DFT-PBEsol run on MoPtO4 (#109) finished: elastic constant C33 = 508.4 GPa, elastic constant C44 = 66.06 GPa, Poisson's ratio (Hill average) = 0.376, longitudinal speed of sound in a polycrystal = 5.885 km/s, transverse speed of sound in a polycrystal = 2.621 km/s, elastic Debye temperature = 394.5 K
DFT-PBEsol run on Al2SnSe (#122) finished: elastic constant C33 = 74.22 GPa, elastic constant C44 = 31.16 GPa, Poisson's ratio (Hill average) = 0.295, longitudinal speed of sound in a polycrystal = 4.603 km/s, transverse speed of sound in a polycrystal = 2.484 km/s, elastic Debye temperature = 276.3 K
DFT-PBEsol run on WRh4 (#87) finished: elastic constant C33 = 448.4 GPa, elastic constant C44 = 202.1 GPa, Poisson's ratio (Hill average) = 0.283, longitudinal speed of sound in a polycrystal = 6.013 km/s, transverse speed of sound in a polycrystal = 3.308 km/s, elastic Debye temperature = 456.9 K
DFT-PBEsol run on Zr3NbAl2C2 (#156) finished: elastic constant C33 = 242.8 GPa, elastic constant C44 = 108.1 GPa, Poisson's ratio (Hill average) = 0.218, longitudinal speed of sound in a polycrystal = 6.973 km/s, transverse speed of sound in a polycrystal = 4.185 km/s, elastic Debye temperature = 544.5 K
RPBE run on KTaO3 (Pm-3m) finished: elastic constant C33 = 384 GPa, elastic constant C44 = 97.5 GPa, elastic constant C66 = 97.5 GPa; vs expt.: C44 107.1 GPa
DFT-HSE06 run on CaScCu2Pb2 (#164) finished: elastic constant C33 = 65.19 GPa, elastic constant C44 = 27.04 GPa, Poisson's ratio (Hill average) = 0.254, longitudinal speed of sound in a polycrystal = 3.586 km/s, transverse speed of sound in a polycrystal = 2.059 km/s, elastic Debye temperature = 241.6 K
DFT-PBEsol run on RbRhO2 (#166) finished: elastic constant C33 = 188.4 GPa, elastic constant C44 = 58.46 GPa, Poisson's ratio (Hill average) = 0.261, longitudinal speed of sound in a polycrystal = 5.717 km/s, transverse speed of sound in a polycrystal = 3.252 km/s, elastic Debye temperature = 455.0 K
rVV10 run on Li2B4O7 (#110) finished: elastic constant C33 = 44.9 GPa, elastic constant C44 = 53.7 GPa, elastic constant C66 = 52.5 GPa; vs expt.: C33 55.4 GPa (tetragonal), C44 58.5 GPa (tetragonal (4mm), single crystal), C66 47.4 GPa